{"formula": "TaNi3 (Pmmn, 8 atoms per cell, diffraction)", "source": "measured", "unit cell volume [Å³]": 98}
{"formula": "W (bcc, Im-3m, 2 atoms per cell, powder, 300 K, synchrotron XRD)", "source": "measured", "unit cell volume [Å³]": 32}
{"formula": "Na2H18SO9 (P4322, Z = 4, diffraction)", "source": "measured", "unit cell volume [Å³]": 1110}
{"formula": "ZrV2 (C15, Fd-3m, Z = 8, X-ray diffraction)", "source": "measured", "unit cell volume [Å³]": 412}
{"formula": "C8H11Cl2NPtSe (P-1, Z = 2, 293 K, diffraction)", "source": "measured", "unit cell volume [Å³]": 559}
{"formula": "Er (hcp, P63/mmc, 2 atoms per cell, 301 K, X-ray diffraction)", "source": "measured", "unit cell volume [Å³]": 62}
{"formula": "MoO2 (P21/c, 12 atoms per cell, diffraction)", "source": "measured", "unit cell volume [Å³]": 130}
{"formula": "EuTe (rock-salt, Fm-3m, Z = 4)", "source": "measured", "unit cell volume [Å³]": 284}
{"formula": "YO (Fm-3m, Z = 4, powder, XRD refinement)", "source": "measured", "unit cell volume [Å³]": 116}
{"formula": "MnGa2Co (Fm-3m, 16 atoms per cell, diffraction)", "source": "measured", "unit cell volume [Å³]": 200}
{"formula": "CaB6 (CaB6 type, Pm-3m, Z = 1)", "source": "measured", "unit cell volume [Å³]": 72}
{"formula": "CsCe2Br7 (Pnma, Z = 4, 200 K, diffraction)", "source": "measured", "unit cell volume [Å³]": 1430}
{"formula": "Er2Mn3Si5 (P4/mnc, Z = 4, diffraction)", "source": "measured", "unit cell volume [Å³]": 602}
{"formula": "YCrO3 (orthorhombic perovskite, Pnma, Z = 4, 321 K, Pmnb setting, time-of-flight neutron powder diffraction)", "source": "measured", "unit cell volume [Å³]": 218}
{"formula": "LaCo9Ge4 (I4/mcm, 56 atoms per cell, polycrystal, 295 K, powder XRD)", "source": "measured", "unit cell volume [Å³]": 757}
{"formula": "NbBi2O6 (Pbca, 36 atoms per cell, 295 K, diffraction)", "source": "measured", "unit cell volume [Å³]": 491}